Computed values

Compound  Symmetry  System  Theory  Remark  Result  measured
CdIBr  No. 156  -  r²SCAN+rVV10 shifted to the HSE06 gap  -  direct absorption onset at α = 1 μm⁻¹ 3.41 eV; calculated absorption onset energy minus bandgap 0.23 eV; direct absorption onset at α = 10 μm⁻¹ 4.12 eV; direct-transition absorption coefficient α(589 nm) 0.00 per μm; η_max of an ideal 0.5 μm thick solar cell (direct transitions only) 1.7 %  -
SrAg2GeS4  No. 31  -  r²SCAN+rVV10  -  shortest Ge–S bond length 2.20 Å; shortest Ag–S bond length 2.51 Å; shortest Sr–S bond length 2.93 Å  -
(11-23) Ni2HfSb surface  No. 194  non-spin-polarized  r2SCAN  perhaps lowered by a distortion  E_surf 0.90 J/m2  -
Sr2ZnAsN  No. 11  -  the study of doping limits (r²SCAN, against HSE06's band edges)  -  n-type pinning energy below the CBM -0.09 eV; p-type doping limit relative to the valence band maximum -0.10 eV  -
Ba2OTe(001) deposited on Cu2ZnSnS4(100)  -  -  r²SCAN+rVV10  -  work of interfacial separation 0.381 J/m2; shortest interatomic distance across the interface 2.51 Å; interface dipole -1.26 eV  -
half-Heusler yttrium platinum antimonide  -  -  Boltzmann equation in the hybrid HSE06  -  off-diagonal share of the lattice thermal conductivity at room temperature in an HSE06 BTE calculation 0.90 %; anisotropy factor κ_lat(max)/κ_lat(min) at room temperature from the BTE with the HSE06 hybrid functional 1.00; HSE06 Boltzmann-transport lattice thermal conductivity κ_l along the poorest-conducting direction at room temperature 5.11 W/(m K); mean ratio of phonon linewidth to phonon frequency at room temperature from the Boltzmann equation with HSE06 force constants 0.97 %; average lattice thermal conductivity at room temperature (HSE06) 5.1 W/(m K)  -
ScNi4Sn  No. 216  -  PBEsol with spin–orbit coupling  -  (1/ρ)(dρ/dT) at room temperature 0.36 % per K; volume resistivity at 77 K 10 micro-ohm cm; 300 K resistivity of a 8 nm line along the most conductive of the three axes 74 micro-ohm cm; electronic mean free path λ at room temperature weighted by contribution to the current 2.9 nm; τ_Drude (300 K) 10 fs; carrier thermal conductivity at room temperature according to the Wiedemann–Franz law 12 W/(m K)  -
VPdPt  Fddd  -  r²SCAN+SOC  doubtful: it includes the strain energy of another functional's geometry  formation energy from the elements -0.46 eV/atom  -
CaAgZnAl2  No. 44  -  PET-MAD-S 1.6 (machine-learned potential)  -  lowest Γ-point phonon frequency excluding acoustic modes (imaginary reported as negative) 88.72 1/cm  -
ZrGe2(010) deposited on Bi2S3(100)  -  -  r²SCAN+rVV10  -  shortest interatomic distance across the interface 2.54 Å  -
Zr2CoNiSb2  I-42d  -  r2SCAN  -  shortest Zr–Co bond length 2.62 Å; shortest Ni–Sb bond length 2.64 Å  -
TiSnO4  Cm  interstitial Ti  r²SCAN with HSE06 band edges  further charges may be stable  (4+/3+) level relative to the valence band maximum 2.73 eV  -
TaCoSi  Pnma  (001) surface, ending in Co over Si  r2SCAN  -  mean in-plane tensile surface stress 3.0 N/m  -
tungstenite (tungsten disulfide)  No. 194  point defect In_W  r²SCAN+rVV10 with HSE06 band edges  further charges may be stable  zero-phonon line (ZPL) for electron capture at q = 0 1.13 eV; reorganization energy for electron capture by the q = 0 defect 0.05 eV; PL peak position for radiative electron capture by the 0 charge state 1.08 eV; PL FWHM (300 K, electron capture, initial charge 0) 0.12 eV  -
Bi2S3  P-1  neutral S vacancy (5-fold site), 30-atom cell  r2SCAN  -  calculated largest energy gap near the Fermi level 0.448 eV; calculated highest occupied to lowest unoccupied eigenvalue gap 0.448 eV  undoped Bi2S3 (orthorhombic, Pnma): band gap = 1.3 eV
AlBAs2  No. 115  biaxially strained by -1% in the (001) plane  AM05  -  strain energy per atom 1.944 meV atom⁻¹; mean in-plane stress σ_∥ (positive = tensile) -1.756 GPa  -